compound, symmetry, case, theory, result, observed
body-centered cubic vanadium metal, -, biaxially strained by -1% in the (001) plane, DFT-PBEsol, density of states within about 0.2 eV of the Fermi energy 1.691 states/eV per atom; Fermi-surface average of vF 4.121 10⁵ m/s; directionally averaged bare plasma frequency 8.473 eV; Drude ħω_p (ab-plane component) 8.511 eV; intraband plasma energy for polarisation parallel to the c axis 8.396 eV; directionally averaged resistivity–mean free path product 3.355 10⁻¹⁶ Ω m², "unstrained V (Im-3m): plasma energy 5.2 eV, plasma energy 5.16 eV (Drude fit by eye to infrared optical constants)"
rhombohedral Sr2AsI, #166, -, DFT-r2SCAN, calculated E_gap 1.84 eV, -